DFT results

C15H9F9Sn (space group P-1) / r²SCAN+rVV10 / nearest-neighbour C–H distance 1.09 Å / nearest-neighbour C–F distance 1.33 Å / nearest-neighbour C–C distance 1.38 Å / nearest-neighbour Sn–C distance 2.14 Å
Ni$_{2}$MnV$_{3}$(PO$_{4}$)$_{6}$ (space group P1) / r²SCAN+U / μ$_{0M}$ 0.33 T
yttrium zinc silicide Y$_{3}$Zn$_{4}$Si$_{4}$ (space group Immm) / DFT (r2SCAN) / volume 18.0 Å³ per atom
Mn2Ag2AsS6 (space group C2/m), no spin / DFT (PBEsol) / volume 18.4 Å³ per atom
Cu4MnS5 (space group I-4) / DFT (r2SCAN) / G 17.6 GPa / modulus of elasticity 49.1 GPa / Poisson's ratio σ 0.40 / crystallographic density D$_{x}$ 4.40 g/cm^3 / bulk modulus of elasticity 80.1 GPa / A^U 1.3
cobalt gold selenide Co$_{4}$AuSe$_{8}$ (space group F$\bar{4}$3m) / DFT (r2SCAN) / volume 19.6 Å³ per atom
barium nickel arsenide BaNiAs (space group Pnma) / r²SCAN+rVV10 / per-atom electron population of the occupied As(4p) states 4.5 / occupied As 4p band center relative to the Fermi level -3.15 eV
niobium cobalt indium antimonide Nb$_{2}$Co$_{2}$InSb (space group I$\bar{4}$2d), electron carriers / r²SCAN + spin-orbit coupling (remark: The undoped crystal's own electrons and holes change the coefficient by 10 μV/K or more up to 10¹⁸ per cm³ at 600 K and up to 10¹⁹ at 900 K, and the second set's often at heavier doping and lower temperature too. Those values hang on the gap, and on giving electrons and holes the same relaxation time. HSE06 gives these bands a gap of 0.89 eV) / S at carrier concentration 1e+18 cm⁻³ and T = 600 K -709 μV/K / S at carrier concentration 1e+19 cm⁻³ and T = 600 K -530 μV/K / S at carrier concentration 1e+20 cm⁻³ and T = 600 K -334 μV/K / S at carrier concentration 1e+21 cm⁻³ and T = 600 K -158 μV/K
potassium zirconium tungsten oxide K$_{2}$ZrW$_{3}$O$_{12}$ (space group R$\bar{3}$m) / DFT (r2SCAN) / nearest-neighbour W–O distance 1.88 Å / nearest-neighbour Zr–O distance 2.08 Å / nearest-neighbour K–O distance 2.85 Å
6R-tantalum diselenide (space group R3m), -0.5% uniaxial strain along [11-20] / rVV10 / volume 22.6 Å³ per atom; vs lab value: unstrained TaSe2 (P63/mmc): volume 21.75 Å³/atom (diffraction)
Cu$_{3}$Fe(PO$_{4}$)$_{4}$ (space group Pm) / r²SCAN+U / DOS at the Fermi level 0.15 per eV per atom
Co$_{4}$PtPd$_{2}$Ni$_{3}$ intermetallic (space group P4mm) / DFT (PBEsol) / volume 11.9 Å³ per atom
SrYBi (space group I4/mmm) / r²SCAN+rVV10 / Bi-site V$_{zz}$ -0.86 ×10²¹ V/m² / EFG asymmetry parameter η at the Bi site 0.00 / absolute value of eQV_zz/h at the bismuth nucleus 8.78 MHz / maximum bismuth nuclear quadrupole resonance (NQR) frequency 1.46 MHz
lanthanum silver selenide LaAgSe$_{2}$ (space group P$\bar{4}$2$_{1}$m) / r²SCAN+rVV10 / G 19.4 GPa / modulus of elasticity 52.0 GPa / Poisson's ratio σ 0.34 / crystallographic density D$_{x}$ 6.11 g/cm^3 / bulk modulus of elasticity 55.0 GPa / A^U 0.77
2D heterostructure ZrSeS/Mo$_{0.5}$W$_{0.5}$Se$_{2}$ / HSE06 with r²SCAN's spin-orbit shift / calculated E$_{g}$(Mo$_{0.5}$W$_{0.5}$Se$_{2}$) 1.76 eV / calculated E$_{g}$(ZrSeS) 1.38 eV
amorphous Si92B8 oxynitride with 92% N / DFT (r2SCAN) (remark: a learned potential made the glass) / static relative permittivity 8.016
silver cobalt sulfide AgCo$_{5}$S$_{8}$ (space group F$\bar{4}$3m) / DFT (r2SCAN) / intraband plasma frequency 1.73 eV / √⟨v_F²⟩ 2.41 ×10⁵ m/s / electrical resistivity times electron MFP 42.3 ×10⁻¹⁶ Ω m² / degree of spin polarization of the current 99 %
La2Al2Ge2C (space group C2/m) / DFT (r2SCAN) / E$_{f}$ -0.64 eV/atom
chalcopyrite zinc silicon phosphide (space group I$\bar{4}$2d) / hybrid DFT (HSE06) / shear modulus (isotropic average) 57.8 GPa / Young's modulus of a randomly oriented polycrystal 143 GPa / isotropic Poisson's ratio 0.241 / single-crystal elastic constant C11 147 GPa / single-crystal elastic constant C12 61.0 GPa / single-crystal elastic constant C13 67.4 GPa
ruthenium cobalt silicide RuCoSi (space group P4/nmm) / DFT (r2SCAN) (remark: doubtful) / single-crystal elastic constant C44 103.8 GPa / Hill-averaged Poisson ratio 0.330 / speed of sound (longitudinal, polycrystalline) 6.286 km/s / shear sound speed (polycrystalline) 3.169 km/s / elastic Debye temperature θ$_{D}$ 460.0 K
Ni$_{3}$Co$_{4}$Ga intermetallic (space group P4/mmm) / BEEF-vdW (remark: doubtful: it includes the strain energy of another functional's geometry) / E$_{f}$ -0.03 eV/atom
yttrium pyrogermanate (space group Fd$\bar{3}$m), temperature: 300, mass of: Y, mass: 114.8 / Boltzmann equation in PET-MAD, on a structure that the potential relaxed and DFT didn't, with Y's mass set to 114.8 / direction-averaged lattice thermal conductivity κ$_{lat}$ at room temperature from the phonon BTE with a machine learning potential and one element's atomic mass altered 7.70 W/(m K) / lattice thermal conductivity along the most conductive direction at room temperature from the Boltzmann transport equation (machine-learned potential, atomic mass of one element changed) 7.70 W/(m K) / Boltzmann-transport lattice thermal conductivity κ$_{l}$ along the poorest-conducting direction at room temperature from a machine-learned force field after mass substitution on one element 7.70 W/(m K) / lattice thermal conductivity anisotropy ratio κ$_{max}$/κ$_{min}$ at room temperature (BTE, machine-learned potential, one element's mass changed) 1.00 / directionally averaged lattice thermal conductivity of the isotopically pure crystal at room temperature from the Boltzmann transport equation using a machine-learned interatomic potential, with a modified mass for one element 7.74 W/(m K) / MLIP-BTE average phonon linewidth normalized by frequency at room temperature with mass substitution on one element 2.14 %
CdZnTe$_{2}$(100) [zincblende (110)] on a CaPdF$_{6}$(01$\bar{1}$2) substrate / r²SCAN+rVV10 with HSE06 band edges / valence band offset of CdZnTe$_{2}$ with respect to CaPdF$_{6}$ 3.65 eV / conduction band offset of CdZnTe$_{2}$ with respect to CaPdF$_{6}$ 0.75 eV
Mg$_{2}$Al intermetallic (space group P$\bar{6}$2m) / DFT (r2SCAN) / unscreened plasma energy of the conduction electrons 6.99 eV / minimum Drude plasma frequency over polarization directions 6.62 eV / lowest volume plasmon energy E$_{p}$ 12.48 eV / plasmonic FOM (−Re ε/Im ε) at 633 nm 1.4 / solar absorptivity of the opaque material 18 % / T$_{lum}$ (film thickness 10 nm) 13 %
Be2STe (space group I-42d), +2.4% biaxial strain in the (001) plane / DFT (PBEsol) / frequency of the lowest Γ-point optical mode (negative values denote imaginary frequencies) 119.9 cm^-1 / direction-averaged optical dielectric constant 6.762 / directionally averaged long-wavelength refractive index 2.600 / Δn (n$_{e}$ − n$_{o}$) -0.032
cesium potassium neptunium oxide CsK$_{2}$NpO$_{5}$ (space group Immm) / r²SCAN shifted to the HSE06 gap / direct-transition absorption onset at α = 1 × 10⁴ cm⁻¹ 4.08 eV / calculated absorption onset energy minus bandgap 0.99 eV / direct-transition absorption onset at α = 10 × 10⁴ cm⁻¹ 4.12 eV / coefficient of direct absorption for 589 nm light 0.00 per μm / ideal solar conversion efficiency of a 0.5 micron thick PV cell without phonon-assisted absorption 0.7 %
Y$_{8}$CP$_{3}$S$_{3}$ (space group R$\bar{3}$m) / DFT (r2SCAN) / imaginary part of the interband dielectric function at 0.5 eV 35 / imaginary part of the interband dielectric function at 0.75 eV 15 / imaginary part of the interband dielectric function at 1 eV 5.3 / imaginary part of the interband dielectric function at 1.25 eV 4.7 / imaginary part of the interband dielectric function at 1.5 eV 4.9 / imaginary part of the interband dielectric function at 2 eV 2.6
SrCa(O$_{2}$)(OH)$_{2}$ (space group P2/m) / DFT (r2SCAN) / E$_{f}$ -2.02 eV/atom
rhodium nickel silicide RhNiSi$_{2}$ (space group P4mm), Ni-site Co, 1 in 8 / DFT (PBEsol) / ΔE$_{sub}$ 0.31 eV
SrCaIr$_{2}$ intermetallic (space group Pmc2$_{1}$) / PET-OMAD-S (machine-learned potential) / E$_{f}$ -0.19 eV/atom
PtSe$_{2}$O$_{8}$ (space group C2/m) / G0W0+BSE / photon energy of the first optically allowed exciton resonance 4.319 eV / 589 nm refractive index with excitonic contributions included 1.914
Cu6TaNbS8 (space group P-4m2) / DFT (r2SCAN) / bulk elastic modulus 43 GPa